Calculated properties

Calculations on a neutral O interstitial in In3AlO6 (space group R3) (40-atom cell) with HSE06@PBE yield a calculated max. energy gap near EF of 2.807 eV and a calculated E_LUMO − E_HOMO of 2.807 eV. With r²SCAN, for the best-conducting or the mean polarisation, we obtain for Li4Mg2Pd3Si3 (space group P3m1) a lowest plasmon excitation energy (polarization-averaged or polarized along the best-conducting direction) of 2.43 eV. With WC, we obtain for the SnSi2(010) surface (space group Imm2, No. 44) (18.6 Å slab, dangling bonds saturated with H) (remark: doubtful: it includes the strain energy of another functional's geometry) a surface energy referenced to the bulk and molecular H2 of 0.234 J m⁻². With r²SCAN+U, we obtain for MgNi3Ge2O8 (space group R-3m, No. 166) a net magnetization of 0.00 μB per atom. Calculations on Sc2GaN3 (space group Immm, No. 71) with DFT (PBEsol) (remark: without LO-TO splitting) yield a highest Γ-point phonon frequency of 595 cm-1. Calculations on Heusler YAu2In (space group Fm-3m) with r²SCAN with the coupling to phonons yield a r2SCAN Sommerfeld coefficient of 6.25 mJ/(mol K²). Calculations on KBi2Cl7 (space group Cmmm, No. 65) with r²SCAN+rVV10 yield an E_form of -1.40 eV/atom. Calculations on ordered AlP0.25As0.75 (space group I-42m, No. 121) with DFT (PBE) yield a CBM effective mass of 0.31 m_0. With r2SCAN meta-GGA, we obtain for BaAcTl2 (space group Amm2, No. 38) a cell volume per atom of 38.9 Å³/atom. Calculations on ordered ZnS0.25Se0.25Te0.5 (space group Pmm2, No. 25) with MACE-MPA-0 (machine-learned potential) yield a G_Hill of 23.05 GPa, an E_Hill of 60.08 GPa, a highest Gamma-point phonon wavenumber of the calculated cell of 260.3 cm-1, a ν (Hill average) of 0.303, a polycrystalline P-wave velocity of 4.021 km s⁻¹ and a polycrystalline transverse sound velocity of 2.137 km s⁻¹. With r²SCAN+rVV10, we obtain for Ag2SnTe2 (space group P63/mmc) a theoretical density of 7.16 g cm⁻³ and a cohesive energy of 3.09 eV/atom. With r2SCAN meta-GGA, we obtain for B2 ScCu a net magnetization of 0.00 μB per atom. Calculations on a slab cut parallel to the (100) plane of VO2 (slab thickness of about 9 Å) with r2SCAN meta-GGA yield an average DOS within approximately ±0.2 eV of the Fermi level of 0.323 states/eV per atom, a degree of spin polarisation around EF of 100 % and a largest single-site spin moment (m_max) of 1.111 μB. Calculations on the anti-NiAs-type NbN(11-20) surface (7.5 Å thick film) with r2SCAN meta-GGA yield a calculated band gap of 0.00 eV. Measurements on bulk NbN (Fm-3m) find a band gap of 0 eV (a metal, no gap). With r²SCAN+rVV10, we obtain for KCrF3 (space group I4/mcm, No. 140) a CBM effective mass of 2.77 m_0. Calculations on BaFeCu2As2 (space group Cmcm) with DFT (PBE) yield a net magnetization of 0.00 μB per atom. Calculations on Cs6W2MoO12 (space group C2/m) with r2SCAN meta-GGA yield an ε∞ of 2.68, a frequency of the softest optical mode at the Brillouin-zone center of 33 cm-1 and a top of the phonon spectrum at Γ with the LO–TO correction applied of 933 cm-1. Calculations on BaHgO2 (space group R-3m, No. 166) (under biaxial strain of -0.5% in the (0001) plane) with GW (G0W0 from PBE) yield a calculated band gap of 4.16 eV. With r2SCAN meta-GGA, we obtain for CaRh2PtB2 (space group Cmmm, No. 65) a net magnetization of 0.00 μB per atom. With perturbation theory (r²SCAN), we obtain for CuBe2BS4 (space group I-42m, No. 121) (temperature: 300, bands: hse06, carriers: holes, doping: 19) an ion-clamped dielectric constant passed to AMSET of 6.2. With DFT (PBEsol), we obtain for ilmenite-type ZnTiO3 (space group R-3) a calculated lowest direct bandgap of 3.052 eV. In the lab, it shows a band gap of 3.06 eV. Calculations on MgAg6Cl8 (space group Fm-3m, No. 225) with DFT (PBEsol) yield a unit-cell parameter a of 10.85 Å, a theoretical density of 4.969 g cm⁻³ and an average nearest-neighbor distance of 2.622 Å. With HSE06 hybrid DFT, we obtain for Rb2Ac3AsS4 (space group R-3m, No. 166) a calculated min. direct gap of 2.14 eV. Calculations on RuAl2 (space group Fddd) with PET-OMAD-S (machine-learned potential) yield a K0 of 165 GPa.